DFT results

ZrTiN<sub>2</sub> (zirconium titanium nitride) (P4/mmm) by LDA -> volume 10.5 Å³/atom
MnScTiO<sub>4</sub> (manganese scandium titanium oxide) (C2/c) by r2SCAN+U -> volume 12.0 Å³/atom
PbCdO<sub>3</sub> (lead cadmium oxide) (Pm-3m) by r2SCAN+rVV10 -> volume 14.4 Å³/atom
K (potassium) (Fm-3m) by LDA -> volume 62.7 Å³/atom; vs measured: K (Im-3m): volume = 71.77 Å³/atom (66 K, diffraction)
VMoSi (F-43m) by PBE+rVV10L -> volume 16.8 Å³/atom
Sc4Os3Ga5 (Amm2) by r2SCAN -> volume 16.5 Å³/atom
K<sub>2</sub>NbO<sub>3</sub>F (I4mm) by r2SCAN -> volume 15.3 Å³/atom
intermetallic LuMgIn (P-62m) by PBE -> volume 24.6 Å³/atom
ZnO (zinc oxide), +1% biaxial strain parallel to (0001) by Tersoff (force field) -> volume 11.9 Å³/atom; vs measured: unstrained ZnO (P63mc): volume = 11.90 Å³/atom (298 K, diffraction)
KCuTiSe<sub>3</sub> (potassium copper titanium selenide) (Cmcm) by r2SCAN -> volume 22.8 Å³/atom
PtTe2Cl6 (P-1) by r2SCAN+D4 -> volume 28.8 Å³/atom
KFeCl<sub>4</sub> (potassium tetrachloroferrate(III)) (P1) by r2SCAN+U+rVV10 -> volume 28.1 Å³/atom; vs measured: KFeCl4 (P21): volume = 29.37 Å³/atom (293 K, diffraction)